Computed values

orthorhombic LiVSiO4 (Imma, no. 74); r2SCAN+U; mean atomic volume 9.1 A^3/atom
trigonal TiMoC (P3m1, no. 156); PET-OMat-S (machine-learned potential); mean atomic volume 12.7 A^3/atom
antifluorite dimagnesium silicide, +1% uniaxial strain along [111]; PBEsol; mean atomic volume 21.2 A^3/atom [experiment: unstrained Mg2Si (Fm-3m): volume = 21.22 Å³/atom (diffraction)]
cubic caesium sodium bismuth chloride (Cs2NaBiCl6) (Fm-3m, no. 225); r2SCAN; mean atomic volume 32.0 A^3/atom [experiment: volume = 31.87 Å³/atom (298 K, diffraction)]
Na3Cu3P2 (Cmcm); r2SCAN+rVV10; mean atomic volume 18.5 A^3/atom
huanzalaite (magnesium wolframate), no spin; PBE; mean atomic volume 11.3 A^3/atom [experiment: MgWO4 (P2/c): volume = 10.98 Å³/atom (diffraction)]
orthorhombic Li3Si (Cmmm, no. 65); PBE; mean atomic volume 16.3 A^3/atom
cubic selenium(IV) chloride (SeCl4) (Fd-3m, no. 227); r2SCAN+rVV10; mean atomic volume 29.0 A^3/atom [experiment: SeCl4 (C2/c): volume = 27.18 Å³/atom (diffraction)]